C$_{17}$H$_{22}$B$_{10}$ [P-1], at 0.5 GPa by PET-OMAD-S+D3(BJ) (machine-learned potential) -> V/N 8.4 A^3/atom; vs expt.: C17H22B10 (P-1) at ambient pressure: volume = 9.63 Å³/atom (293 K, diffraction)
BaYAuTe$_{2}$Se [Cmcm], n-type conduction by r2SCAN + SOC (remark: The undoped crystal's own electrons and holes change the coefficient by 10 μV/K or more up to 10¹⁸ per cm³ at 900 K, and the second set's often at heavier doping and lower temperature too. Those values hang on the gap, and on giving electrons and holes the same relaxation time. r2SCAN usually makes a gap too narrow. HSE06 gives these bands a gap of 1.18 eV) -> largest ratio of power factor to scattering time at room temperature 4.1 ×10¹⁰ W/(m K² s), largest ratio of power factor to scattering time at 600 K 14 ×10¹⁰ W/(m K² s), largest ratio of power factor to scattering time at 900 K 25 ×10¹⁰ W/(m K² s)
AgSnGaF$_{6}$ [P312], at 10 GPa by r²SCAN -> calculated smallest direct gap 2.945 eV
NiAs-type magnesium monoxide [P6$_{3}$/mmc] by GGA-PBEsol -> max. Γ phonon freq. (computed cell) 623.8 cm⁻¹
ordered Y$_{3}$BiTe$_{0.5}$Se$_{1.5}$ [C2/m] by r2SCAN+rVV10 -> nearest-neighbour bond length d(Y–Se) 2.88 Å, nearest-neighbour bond length d(Y–Bi) 3.08 Å, nearest-neighbour bond length d(Y–Te) 3.11 Å
Nb$_{14}$VW [P4/mmm] by r²SCAN -> fractional change in magnetic moment per fractional change in volume 2.36, inverse volume compressibility 177 GPa
RbAlPH [P6$_{3}$mc], -3% biaxial strain in the (0001) plane by r²SCAN -> calculated electronic band gap 2.32 eV
HfTeSe [C2/m] by HSE -> calculated electronic band gap 0.34 eV
Sr$_{2}$LaTi$_{2}$O$_{7}$ [Cm] by r2SCAN+U -> strontium 4d density of states at the Fermi energy per eV per strontium atom 0.007, lanthanum 5d density of states at the Fermi energy per eV per lanthanum atom 0.018, lanthanum 4f density of states at the Fermi energy per eV per lanthanum atom 0.017, titanium 3d density of states at the Fermi energy per eV per titanium atom 0.28, oxygen 2p density of states at the Fermi energy per eV per oxygen atom 0.011
Mn$_{4}$SiO$_{4}$(TeO$_{3}$)Cl$_{2}$ [P2$_{1}$/m] by HSE -> high-frequency dielectric constant ε$_{∞}$ 3.58, index of refraction 1.89, optical anisotropy Δn 0.092, below-gap reflectance 0.095, α$_{el}$ 24.3 Å³ per formula unit
antiperovskite La$_{3}$SnC by r²SCAN -> shear modulus G 43.7 GPa, Young modulus 107 GPa, Poisson's ratio ν 0.23, ρ$_{calc}$ 6.38 g cm⁻³, inverse volume compressibility 65.6 GPa, universal anisotropy 0.13
Nb2PdPt6 [C2/m] by r²SCAN -> D(E$_{F}$) with spin-orbit interaction 0.53 per eV per atom
Ba2BiSbO6 [R-3], F on O's site, in the growth that favours it most by r2SCAN with HSE06 band edges -> formation energy (charge +1, Fermi level at VBM) -0.62 eV, formation energy (charge 0, Fermi level at VBM) 2.21 eV, formation energy (charge -1, Fermi level at VBM) 4.23 eV
scandium dioxide [C2/m] by GGA-PBEsol -> formation energy per atom -2.99 eV per atom
K$_{2}$NdTbSe$_{4}$ [P2/m] by r2SCAN+rVV10 (remark: 4f levels left out) -> distance to the convex hull 3 meV/atom, ρ$_{calc}$ 4.89 g cm⁻³
CoPSe [Pbca], S on Se's site, in the growth that favours it most by r2SCAN with HSE06 band edges -> formation energy (charge 0, Fermi level at VBM) 0.16 eV
LiLa2NbO6 [P21/c] by r²SCAN -> distance to the convex hull 5 meV/atom, energy of cohesion 6.61 eV per atom, ρ$_{calc}$ 6.10 g cm⁻³
C7H3BaNO4 [C2/c, monoclinic] by r2SCAN+rVV10 -> average Bader charge of Ba 1.70 e, average Bader charge of C 0.65 e, average Bader charge of O -1.30 e, average Bader charge of N -1.31 e, average Bader charge of H 0.09 e
CuAlSnGeN$_{4}$ [I-4] by r²SCAN -> B$_{0}$ 181 GPa
AcAuSbH [P3m1] by r²SCAN -> hole eff. mass (ab plane) 0.096 m₀, hole eff. mass (c direction) 0.37 m₀
Lu5Si3C [P63/mcm] by r²SCAN -> density of electronic states at ε$_{F}$ 0.59 per eV per atom
ZrSiO4 [I41/amd], La on Zr's site next to N on O's site by HSE (remark: another spin is within 0.1 eV) -> defect magnetic moment μ in the q = 0 state 2 Bohr magnetons
HfMoAs [P-62m] by r²SCAN -> elastic tensor component C$_{11}$ 332 GPa, elastic tensor component C$_{12}$ 147 GPa, elastic tensor component C$_{13}$ 124 GPa, elastic tensor component C$_{33}$ 316 GPa, elastic tensor component C$_{44}$ 125 GPa
Sr$_{6}$ZrO$_{8}$ [Fm-3m], +1.5% uniaxial strain along [111] by HSE06+BSE -> n(589 nm) with excitonic effects 1.973